## orthorhombic Sb2Se3 (Pnma), -3% biaxial strain in the (100) plane, other dimensions held
RS-DDH results
calculated minimum direct band gap: 1.224 eV
lab value: unstrained Sb2Se3 (Pnma): smallest direct gap = 1.22 eV

## (11-20)-oriented ordered Cd<sub>0.2</sub>Hg<sub>0.6</sub>Zn<sub>0.2</sub>Te surface (R3m), 4.5 Å film
GGA-PBEsol results
calculated minimum direct band gap: 1.580 eV

## ZnO (P3m1), +2.4% uniaxial strain along [11-20]
LDA (VWN) results
calculated minimum direct band gap: 0.626 eV
lab value: unstrained ZnO (wurtzite, P63mc): band gap = 3.2 eV

## ordered Ba<sub>0.8</sub>Ca<sub>0.2</sub>Te (R-3m), on the lattice of Ba4SrTe5
r²SCAN results
calculated minimum direct band gap: 2.449 eV

## Ta<sub>3</sub>NaRb<sub>2</sub>O<sub>9</sub> (P-3m1)
GGA-PBEsol results
calculated minimum direct band gap: 2.326 eV

## rhombohedral NaN<sub>3</sub>
TM results
calculated minimum direct band gap: 4.537 eV

## CFN (Imm2), at 2 GPa
B1WC results
calculated minimum direct band gap: 7.554 eV

## GeAsSe (C2/m), sheet, 3 layers
HISS results
calculated minimum direct band gap: 1.710 eV

## cubic double perovskite NbAlSr<sub>2</sub>O<sub>6</sub>
DD-r2SCANH+SOC results
calculated minimum direct band gap: 5.446 eV

## C<sub>6</sub>H<sub>6</sub>BrN (P2<sub>1</sub>/m)
RS-DDH results
calculated minimum direct band gap: 6.309 eV

## (100)-oriented GaFrS<sub>2</sub> surface (C2/c), 10.3 Å film
HSE results
calculated minimum direct band gap: 3.364 eV

## Pb<sub>2</sub>LiKS<sub>3</sub> (Cm)
HSE results
calculated minimum direct band gap: 2.350 eV

## B<sub>4</sub>P<sub>2</sub>AsSb (Amm2), at 7.5 GPa
WC results
calculated minimum direct band gap: 0.720 eV

## CdI2-type HfSe<sub>2</sub>
PBE0 results
calculated minimum direct band gap: 2.912 eV
lab value: smallest direct gap = 2.02 eV (1T, reflectivity)

## Al<sub>4</sub>NAs<sub>2</sub>P (P3m1)
HSE results
calculated minimum direct band gap: 0.499 eV
reciprocal of the direction-averaged inverse hole effective mass: 0.344 m_e
G<sub>VRH</sub>: 33.40 GPa
aggregate Young's modulus Y (VRH): 89.44 GPa
elastic stiffness c11: 125.9 GPa
elastic stiffness c12: 86.01 GPa

## β-HgS (F-43m)
sX-LDA results
calculated minimum direct band gap: 0.212 eV
lab value: HgS (F-43m): optical gap = 0.54 eV (film, absorption edge from transmission and reflection)